DFT results

Q: What does DFT-PBEsol give for fluorite calcium difluoride (+1% biaxial strain in the (111) plane)?
A: The frequency of the lowest Γ-point optical mode (negative values denote imaginary frequencies) is 240.2 cm⁻¹, the direction-averaged lattice contribution to the thermal conductivity at 300 K is 8.264 W/m·K, the basal-plane (⊥ c) lattice thermal conductivity at T = 300 K is 7.989 W/m·K, the phonon thermal conductivity along the c-axis at 300 K is 8.816 W/m·K and the orientation-averaged phonon thermal conductivity at 300 K for isotopically pure material is 8.300 W/m·K.
In experiments on unstrained CaF2 (Fm-3m), the thermal conductivity is 9.76 W/(m K) (300 K) and the thermal conductivity is 9.71 W/(m K) (298 K). In experiments on unstrained CaF2 (fluorite, Fm-3m), the thermal conductivity is 9.5 W/(m K) (298 K, natural).

Task: estimate the DFT-r2SCAN result for TiFe6Al6 in Immm.
Answer: maximum atomic magnetic moment μ$_{max}$ 2.16 μB, spontaneous magnetization 0.79 T and magnitude of the spin polarization at the Fermi level 17 %

Task: estimate the DFT-PBE result for the (010) facet of MgO$_{3}$Zn$_{2}$ in No. 44 (19.6 Å film).
Answer: surface energy σ 0.91 J m⁻²

Q: What does DFT-PBEsol give for calcite-type scandium orthoborate in No. 167?
A: The frequency of the lowest Γ-point optical mode (negative values denote imaginary frequencies) is 175.2 cm⁻¹, the direction-averaged lattice contribution to the thermal conductivity at 300 K is 15.15 W/m·K, the basal-plane (⊥ c) lattice thermal conductivity at T = 300 K is 15.68 W/m·K, the phonon thermal conductivity along the c-axis at 300 K is 14.08 W/m·K and the orientation-averaged phonon thermal conductivity at 300 K for isotopically pure material is 15.28 W/m·K.
Experiment gives it a thermal conductivity of 23 W/(m K) (along c, 300 K, absolute steady-state longitudinal heat flow).

Q: What does DFT-r2SCAN give for BaO$_{3}$Sb in No. 225?
A: The density is 6.68 g/cm³ and the E$_{coh}$ is 4.82 eV atom⁻¹.

Q: What does DFT-PBE give for B$_{2}$Ba$_{2}$CaO$_{6}$ in No. 12?
A: The density is 4.59 g/cm³, the formation energy with respect to competing phases is -26 meV per atom and the E$_{coh}$ is 6.21 eV atom⁻¹.

Task: estimate the DFT-r2SCAN result for Cu$_{2}$Eu in No. 74.
Answer: density 8.10 g/cm³, formation energy with respect to competing phases 2 meV per atom, E$_{coh}$ 3.43 eV atom⁻¹ and DOS(E$_{F}$) 0.52 per eV per atom

Q: What does DFT-PBE give for tetragonal perovskite lead titanium oxide (+2% biaxial strain in the (001) plane)?
A: The hole effective mass (harmonic mean over directions) is 0.502 m_e.

Q: What does r²SCAN+U give for AlMoO$_{3}$ in No. 148?
A: The spontaneous magnetization is 0.00 T.

Q: What does DFT-PBEsol give for B$_{3}$BeCo$_{3}$Ni in No. 11?
A: The magnetic moment is 0.00 μB per atom.

Q: What does DFT-r2SCAN give for Al$_{3}$CaLiN$_{4}$ in No. 88?
A: The formation energy per atom is -1.40 eV atom⁻¹.

Task: estimate the DFT-r2SCAN result for CoGe$_{2}$Y in No. 63.
Answer: density 6.95 g/cm³, formation energy with respect to competing phases 3 meV per atom, E$_{coh}$ 4.76 eV atom⁻¹ and DOS(E$_{F}$) 0.44 per eV per atom